{"compound": "2H-GaS", "method": "vdW-DF2", "isotropic shear modulus [GPa]": 14.3, "E_iso [GPa]": 36.6, "orientation-averaged Poisson's ratio": 0.281, "elastic modulus C11 [GPa]": 88.4, "elastic modulus C12 [GPa]": 21.4, "elastic modulus C13 [GPa]": 8.1, "measured": "C11 157 GPa (β, single crystal, Brillouin scattering), C12 33.4 GPa (Brillouin scattering by Polian et al.), C13 15 GPa (295 K, ultrasound)"}
{"compound": "NaCl-type TbN", "method": "MS2", "isotropic shear modulus [GPa]": 127, "E_iso [GPa]": 307, "orientation-averaged Poisson's ratio": 0.206, "elastic modulus C11 [GPa]": 350, "elastic modulus C12 [GPa]": 85.4, "elastic modulus C13 [GPa]": 85.4}
{"compound": "alpha-Li2O", "method": "vdW-DF2", "isotropic shear modulus [GPa]": 69.3, "E_iso [GPa]": 161, "orientation-averaged Poisson's ratio": 0.163, "elastic modulus C11 [GPa]": 204, "elastic modulus C12 [GPa]": 17.6, "elastic modulus C13 [GPa]": 17.6, "measured": "Young's modulus 140 GPa (ceramic), C11 216 GPa, C12 21.5 GPa (300 K, inelastic neutron scattering)"}
{"compound": "antifluorite Mg2Sn", "space_group": "Fm-3m", "method": "PBE0", "isotropic shear modulus [GPa]": 34.9, "E_iso [GPa]": 83.8, "orientation-averaged Poisson's ratio": 0.199, "elastic modulus C11 [GPa]": 87.3, "elastic modulus C12 [GPa]": 25.9, "elastic modulus C13 [GPa]": 25.9, "measured": "shear modulus 34.2 GPa (Voigt average from measured stiffnesses), C11 82.4 GPa (sound velocities), C12 20.8 GPa"}
{"compound": "Mn3O4", "space_group": "I41/amd, #141", "method": "revPBE", "isotropic shear modulus [GPa]": 40.9, "E_iso [GPa]": 108, "orientation-averaged Poisson's ratio": 0.325, "elastic modulus C11 [GPa]": 229, "elastic modulus C12 [GPa]": 74.4, "elastic modulus C13 [GPa]": 73.1}
{"compound": "LiGdF4", "space_group": "I41/a, #88", "method": "r²SCAN+D4", "isotropic shear modulus [GPa]": 31.7, "E_iso [GPa]": 84.6, "orientation-averaged Poisson's ratio": 0.335, "elastic modulus C11 [GPa]": 118, "elastic modulus C12 [GPa]": 58.1, "elastic modulus C13 [GPa]": 66.0}
{"compound": "C49 ZrSi2", "method": "vdW-DF-cx", "isotropic shear modulus [GPa]": 101, "E_iso [GPa]": 241, "orientation-averaged Poisson's ratio": 0.198, "elastic modulus C11 [GPa]": 246, "elastic modulus C12 [GPa]": 81.0, "elastic modulus C13 [GPa]": 94.4, "measured": "Young's modulus 259.97 GPa, Poisson's ratio 0.22"}
{"compound": "NaI", "space_group": "Fm-3m, #225", "method": "r²SCANh", "isotropic shear modulus [GPa]": 10.0, "E_iso [GPa]": 25.1, "orientation-averaged Poisson's ratio": 0.253, "elastic modulus C11 [GPa]": 35.2, "elastic modulus C12 [GPa]": 7.9, "elastic modulus C13 [GPa]": 7.9, "measured": "shear modulus 8.59 GPa, Young's modulus 22 GPa, Poisson's ratio 0.261 (rock salt, single crystal, 300 K, Hill average of single-crystal constants, resonance), C11 30.07 GPa (cubic, single crystal, 300 K), C12 9.12 GPa (single crystal, 300 K)"}
{"compound": "strontianite (SrCO3)", "space_group": "Pnma", "method": "PBE", "isotropic shear modulus [GPa]": 28.9, "E_iso [GPa]": 74.0, "orientation-averaged Poisson's ratio": 0.283, "elastic modulus C11 [GPa]": 71.0, "elastic modulus C12 [GPa]": 29.2, "elastic modulus C13 [GPa]": 37.4, "measured": "shear modulus 31 GPa (Brillouin scattering)"}
{"compound": "rock-salt ZrN", "space_group": "Fm-3m", "method": "MS2", "isotropic shear modulus [GPa]": 157, "E_iso [GPa]": 394, "orientation-averaged Poisson's ratio": 0.253, "elastic modulus C11 [GPa]": 569, "elastic modulus C12 [GPa]": 115, "elastic modulus C13 [GPa]": 115, "measured": "shear modulus 160 GPa, Young's modulus 510 GPa (fcc), Poisson's ratio 0.25, C11 471 GPa (295 K, neutron scattering), C12 88 GPa (295 K, neutron scattering)"}
{"compound": "half-Heusler TiNiSn", "space_group": "F-43m, #216", "method": "rVV10", "isotropic shear modulus [GPa]": 65.3, "E_iso [GPa]": 167, "orientation-averaged Poisson's ratio": 0.275, "elastic modulus C11 [GPa]": 213, "elastic modulus C12 [GPa]": 78.2, "elastic modulus C13 [GPa]": 78.2, "measured": "shear modulus 67.5 GPa (half-Heusler, isotropic polycrystal, printed as c44, RUS), Young's modulus 171.6 GPa (half-Heusler, polycrystal, RUS), Poisson's ratio 0.271 (half-Heusler, polycrystal, RUS)"}
{"compound": "CrAs", "space_group": "Pnma, #62", "method": "PBE", "isotropic shear modulus [GPa]": 70.0, "E_iso [GPa]": 167, "orientation-averaged Poisson's ratio": 0.192, "elastic modulus C11 [GPa]": 173, "elastic modulus C12 [GPa]": 63.5, "elastic modulus C13 [GPa]": 59.9}